Simulation summary

C$_{3}$RuSc$_{2}$W (Cm)
functional: r2SCAN
average interband dielectric loss factor ε″ over the 800–2500 nm band: 33

Al$_{3}$Ni$_{2}$Ru$_{4}$Ti$_{3}$ (P$\bar{3}$m1), P$\bar{3}$m1 ordering, 67% unlike pairs
functional: PET-OMat-S (machine-learned potential)
wavenumber of the lowest-lying optical phonon at the Brillouin zone centre (negative if imaginary): 95.16 cm-1

amorphous Ti$_{33.33}$O$_{66.67}$, Ti-site S
functional: HSE06
remark: this method failed its lab check; a learned potential made the glass
standard deviation of the (+2/0) charge transition level above the VBM across sites: 0.13 eV

CCo$_{3}$Ta$_{3}$ (Fd$\bar{3}$m)
functional: r2SCAN
total magnetic moment per atom: 0.61 μB/atom

CoAl(110) on ZrO2(110) (polar orthorhombic hafnia structure)
functional: r2SCAN+rVV10
remark: this method failed a lab check: a work of adhesion's change between two substrates
work of separation W$_{sep}$: 1.89 J m-2
W$_{ad}$ (capped at 2γ_metal): 1.89 J m-2
contact angle θ: 107 deg

Ag$_{4}$Ba$_{2}$Ca$_{3}$ (P2$_{1}$/c)
functional: r2SCAN
ΔH$_{f}$: -0.27 eV per atom

C$_{9}$H$_{21}$P (P$\bar{1}$), missing H atom, 2i Wyckoff site with reduced coordinates (0.21, 0.45, 0.49)
functional: r2SCAN+rVV10 with HSE06 band edges
trap level E$_{t}$ − E$_{v}$ (1+/0): 0.73 eV
trap depth E$_{c}$ − E$_{t}$ (1+/0): 4.88 eV
trap level E$_{t}$ − E$_{v}$ (0/1−): 3.89 eV
trap depth E$_{c}$ − E$_{t}$ (0/1−): 1.73 eV

titanyl sulfate (C2/c)
functional: r2SCAN
mean atomic volume: 12.0 Å^3/atom
experiment: TiO(SO4) (Pnma): volume 12.95 Å³/atom (298 K, diffraction)

B$_{7}$Ga$_{24}$IrN$_{32}$ (P1)
functional: HSE06
mean atomic volume: 10.5 Å^3/atom

amorphous C57B35Si8 at 2.946 g/cm³
functional: r2SCAN+rVV10
remark: a learned potential made the glass; the glass is under strong stress; this method failed its lab check; its conductivities tend to be low
κ$_{AF}$(100 K): 0.465 W/(m·K)
κ$_{AF}$(150 K): 0.848 W/(m·K)
κ$_{AF}$(200 K): 1.21 W/(m·K)
κ$_{AF}$(250 K): 1.51 W/(m·K)
κ$_{AF}$(400 K): 2.10 W/(m·K)
κ$_{AF}$(500 K): 2.31 W/(m·K)

Ca$_{3}$In$_{2}$Rh$_{2}$ (Pbcm)
functional: r2SCAN
product of resistivity and electron mean free path along the least favourable axis: 47.1 ×10⁻¹⁶ Ω m²

Cl$_{2}$Cs$_{2}$F$_{4}$Rh (I4/mmm)
functional: r2SCAN
basal-plane hole effective mass: 6.1 m_e
hole eff. mass (c direction): 4.4 m_e

iridium diboride (Pmmn)
functional: PBEsol
ΔH$_{f}$: -0.12 eV per atom

P63/mmc Zr(0001) on Fm-3m PbS(111)
functional: r2SCAN+rVV10
shortest interfacial contact distance: 2.51 angstrom

calcium fluoride (Fm$\bar{3}$m), pair made of Ca-site La and Ca-site La
functional: HSE06
remark: shallow levels aren't counted
upper limit of the stable charge-state range: 2 e

CCo$_{2}$HfSi (Cmcm)
functional: r2SCAN
principal component of the electric field gradient at the hafnium site: 14.3 ×10²¹ V/m²
EFG asymmetry (Hf): 0.17
abs(C$_{Q}$) for Hf: 1169 MHz
highest zero-field quadrupole resonance frequency of the Hf nuclei: 250 MHz
principal component of the electric field gradient at the cobalt site: 3.31 ×10²¹ V/m²
EFG asymmetry (Co): 0.01